Calculated properties

At the r2SCAN level, Zn$_{3}$OsLi$_{2}$ [P$\bar{3}$m1] shows an atomic volume of 13.6 Å^3/atom. According to PBEsol, cubic Laves phase Rh$_{2}$Y has an atomic volume of 17.2 Å^3/atom. In experiments on it, the volume is 17.29 Å³/atom (diffraction). According to r²SCAN+rVV10, Sn$_{2}$Cs$_{2}$O$_{3}$ [Pm$\bar{3}$m] has an atomic volume of 25.6 Å^3/atom. Experimentally, Sn2Cs2O3 (Pnma) has a volume of 26.63 Å³/atom (diffraction). According to EAM (force field), B2 AgMg [Pm$\bar{3}$m] (at a pressure of 10 GPa) has an atomic volume of 17.7 Å^3/atom. Experiment gives AgMg (Pm-3m) at ambient pressure a volume of 17.64 Å³/atom (diffraction). According to r²SCAN+U, MnCsO$_{2}$ [I$\bar{4}$2d] has an atomic volume of 18.9 Å^3/atom. According to PBE, Al$_{2}$Ir [Fm$\bar{3}$m] has an atomic volume of 17.1 Å^3/atom. According to optB86b-vdW, PSBr [Ama2] has an atomic volume of 28.2 Å^3/atom. According to r²SCAN+rVV10, Y2CdTe4 [Pnma] has an atomic volume of 34.6 Å^3/atom. According to PBEsol, ZnBeS$_{2}$ [P$\bar{4}$m2] (-3.6% strain applied along the [100] axis) has an atomic volume of 16.3 Å^3/atom. At the r²SCAN+rVV10 level, CoNaCs$_{2}$F$_{6}$ [Fm$\bar{3}$m] shows an atomic volume of 16.0 Å^3/atom. At the r2SCAN level, AlGaPd [F$\bar{4}$3m] shows an atomic volume of 17.1 Å^3/atom. At the HSE06 level, Ba$_{2}$PoO$_{4}$ [I4/mmm] shows an atomic volume of 18.6 Å^3/atom. At the HSE06+D3 level, monoclinic Al1 Bi2 Cl1 S4 [C2/m] shows an atomic volume of 20.9 Å^3/atom. At the r2SCAN level, BiO$_{2}$ [Pna2$_{1}$] shows an atomic volume of 14.8 Å^3/atom. As measured, BiO2 (P21/m) has a volume of 23.80 Å³/atom (298 K, diffraction). At the PBEsol level, Ti$_{2}$Nb$_{3}$N$_{5}$ [I4/mmm] shows an atomic volume of 10.1 Å^3/atom. According to LDA, BN [F$\bar{4}$3m] has an atomic volume of 5.7 Å^3/atom. In the lab, it shows a volume of 5.91 Å³/atom (diffraction). At the PBEsol level, TiSiO4 [I-4m2] shows an atomic volume of 20.6 Å^3/atom. At the r²SCAN+rVV10 level, Cu$_{2}$AgNa$_{3}$O$_{6}$ [P$\bar{1}$] shows an atomic volume of 11.7 Å^3/atom. According to r²SCAN+rVV10, CuBS2 [P-4m2] has an atomic volume of 14.0 Å^3/atom. At the PBEsol level, ScP$_{2}$O$_{6}$F [I$\bar{4}$2d] shows an atomic volume of 13.6 Å^3/atom. At the r²SCAN+rVV10 level, PdHgRb$_{2}$Cl$_{6}$ [I4/m] shows an atomic volume of 27.7 Å^3/atom. According to HSE06, WLaBaLiO$_{6}$ [C2/c] has an atomic volume of 13.0 Å^3/atom. At the r²SCAN+rVV10 level, Na3AlF6 [R3] shows an atomic volume of 11.7 Å^3/atom. Measurements on Na3AlF6 (P21/c) find a volume of 11.72 Å³/atom (diffraction). According to r2SCAN, ThCeN$_{2}$Te [P4/nmm] has an atomic volume of 21.3 Å^3/atom.